[hybrid DFT (HSE06)] MgVN2 (P63/mmc), in the MgMoN2 lattice: net moment = 0.2 μB per atom
[WC] NiCo3 (Pm-3m): net moment = 1.4 μB per atom
[DFT (r2SCAN)] La3Ni13B2 (P6/mmm): net moment = 0.0 μB per atom
[r2SCAN+rVV10] RbCoTiTe3 (P21/m): net moment = 0.0 μB per atom
[r2SCAN+U] Ga3UI7 (Cm): net moment = 0.2 μB per atom
[r2SCAN+U] V2O2(AsO4) (P212121): net moment = 0.3 μB per atom
[r2SCAN+U] Mg24CdZn4Ni3O32 (I4/mmm) (remark: the magnetic order is undecided): net moment = 0.0 μB per atom
[DFT (r2SCAN)] ScVRh2 (Fm-3m): net moment = 0.0 μB per atom
[DFT (r2SCAN)] sodium lanthanum sulfide (R-3m): net moment = 0.0 μB per atom
[PBEsol+U] SmMn2Ge2 (I4/mmm): net moment = 1.8 μB per atom [observed: net moment 0.74 μB/atom (roughly, at 2 K, by vibrating-sample magnetometry, on a single crystal)]
[DFT (r2SCAN)] Ba3IrO6 (C2/m), -2.4% (010) biaxial strain (remark: doubtful: two programs disagree under PBEsol): net moment = 0.3 μB per atom
[hybrid DFT (HSE06)] hauerite (manganese disulfide) (Pa-3) (remark: in its own antiferromagnetic order): net moment = 0.0 μB per atom
[r2SCAN+rVV10] Ba9Sb3N2 (P-3m1): net moment = 0.1 μB per atom
[hybrid DFT (HSE06)] Ba2RuFeO6 (Fm-3m), -0.75% [111] uniaxial strain: net moment = 0.8 μB per atom
[DFT (r2SCAN)] NaMnPaS4 (Imma): net moment = 0.0 μB per atom
[DFT (r2SCAN)] BaCl2F7 (P1): net moment = 0.0 μB per atom
[DFT (r2SCAN)] YGe2 (Cmcm): net moment = 0.0 μB per atom
[r2SCAN+rVV10] La4NiSb5 (P4mm): net moment = 0.0 μB per atom
[DFT (r2SCAN)] barium iridate (P63/mmc): net moment = 0.0 μB per atom [observed: BaIrO3 (9-layer polytype, C2/m): saturation moment per atom 0.006 μB (5 K, magnetisation)]
[DFT (PBEsol)] FeNi2B (Pnma), +1.5% (001) biaxial strain: net moment = 0.7 μB per atom
[DFT (r2SCAN)] ordered Sn0.6Ge0.4 (I41/amd): net moment = 0.0 μB per atom
[DFT (r2SCAN)] V3NiRu2 (Cmmm): net moment = 0.0 μB per atom
[DFT (r2SCAN)] BiCu3S4 (Pmn21): net moment = 0.0 μB per atom
[DFT (r2SCAN)] FeCoNi (I4mm): net moment = 1.8 μB per atom [observed: Fe0.3333Co0.3333Ni0.3333 (alloy, Fm-3m): saturation moment per atom 1.7 μB (5 K, SQUID magnetometry)]